[r²SCAN shifted to the HSE06 gap] monoclinic ZrCu₂Li₂S₄ in C2/m, monoclinic: computed absorption edge offset above Eg = 0.50 eV, direct absorption onset at α = 10 μm⁻¹ = 2.51 eV, direct absorption coefficient at 589 nm = 4.5 per μm, ideal solar cell efficiency η (thickness L = 0.5 μm, direct absorption) = 20.4 %
[r2SCAN] cubic Ga₆MnLa₂ in Fm-3m, cubic: Drude plasma frequency = 4.19 eV, root mean square (RMS) electron velocity on the Fermi surface = 6.36 ×10⁵ m/s, resistivity–mean free path product (ρλ) = 19.2 ×10⁻¹⁶ Ω m², transport spin polarisation = -8 %
[r²SCAN+D3(BJ)] 1T-Sc2CCl2 in P-3m1: computed VBM–CBM gap = 1.11 eV
[r2SCAN] Zr₀.₅Ti₀.₅C in Fm-3m, cubic, random solid solution: V/N = 11.7 Å3/atom
[HSE06] GdH2Br in R-3m: computed smallest direct gap = 2.89 eV
[r²SCAN+U] trigonal UMgKBr₆ in P-31c, trigonal: V/N = 36.1 Å3/atom
[r²SCAN+rVV10] β-copper(I) iodide in P-3m1, trigonal: bulk modulus B = 25 GPa [experimental value: CuI (F-43m): bulk modulus = 36.6 GPa (powder, high-pressure neutron diffraction)]
[r2SCAN] orthorhombic Zn₄Mg₃Ca₂ in Cmce, orthorhombic: interband contribution to ε2 at 3 eV = 6.8, interband contribution to ε2 at 5 eV = 3.2
[r²SCAN+rVV10] rhombohedral BiLa₇Br₁₂ in R-3m, rhombohedral: computed VBM–CBM gap = 0.00 eV
[r²SCAN+rVV10] triclinic TlHS₄ in P-1, triclinic: sulfur 3p band centre (filled states only, valence band top at zero) = -3.51 eV
[r2SCAN] La2Rh2Sn in P4/mbm: closest La–Rh contact distance = 2.86 Å, closest Rh–Sn contact distance = 2.96 Å
[r2SCAN] orthorhombic Zn₆Cu₆Zr in Immm, orthorhombic: reflectivity (450 nm) = 55 %, reflectivity (550 nm) = 66 %, reflectivity (633 nm) = 70 %, reflectivity (650 nm) = 71 %
[r2SCAN] Ba in contact with Ga₂AsSb(110): areal energy density of the interface = -2.32 J/m^2
[r²SCAN with HSE06 band edges] hexagonal CuCaAs in P6₃/mmc, hexagonal, Ca_{Cu}, at the defect's most favorable μ limit: defect formation energy E^f for a mid-gap Fermi level = 2.65 eV
[r2SCAN] tetragonal ThGeTe in I4/mmm, tetragonal, (001) facet (remark: on (001), N next to Th, H to Te): NH₃ dissociation barrier relative to the adsorbed molecule at the r2SCAN level = 2.34 eV, r²SCAN barrier height Eb for dissociative chemisorption of gaseous NH₃ = 1.55 eV, NH₃ dissociated-state energy with the fragments next to each other (r2SCAN meta-GGA) = 1.33 eV, energy of the NH₃ dissociation transition state with the r2SCAN functional = 1.547 eV
[PET-MAD-S 1.6 (machine-learned potential)] monoclinic Au₂La₂Mg₂Si₃Ge in C2, monoclinic: min. optical phonon freq. at Γ (imag. as negative) = 57.32 1/cm